First-principles data

When trigonal N2Si2Zn [No. 164] is calculated with DFT-r2SCAN, the volume is 13.4 Å³ per atom. We ran r2SCAN+rVV10 on trigonal Ba9K5Na13O18 [No. 157] and found that its volume is 17.9 Å³ per atom. We ran DFT-r2SCAN on orthorhombic BaNbO4Rb [No. 19] and found that its volume is 19.2 Å³ per atom. We ran DFT-PBEsol on tetragonal FePd2Zr [No. 139] and found that its volume is 15.2 Å³ per atom. When orthorhombic HgMg3Se3Te [No. 38] is calculated with DFT (LDA), the volume is 27.4 Å³ per atom. When orthorhombic As6BaCo10 [No. 62] is calculated with DFT-r2SCAN, the volume is 14.7 Å³ per atom. In experiments on it, the volume is 14.82 Å³/atom (diffraction). When cubic AlCuMnNi [No. 216] is calculated with DFT-r2SCAN, the volume is 12.4 Å³ per atom. We ran DFT-r2SCAN on tetragonal Ge2Os2Y [No. 139] and found that its volume is 17.7 Å³ per atom.